{"formula": "GdCu2Si2 (ThCr2Si2 type, I4/mmm, Z = 2, powder, 300 K, X-ray diffraction)", "source": "measured", "unit cell volume [Å³]": 159.2}
{"formula": "NbO2 (I41/a, 96 atoms per cell, diffraction)", "source": "measured", "unit cell volume [Å³]": 1121}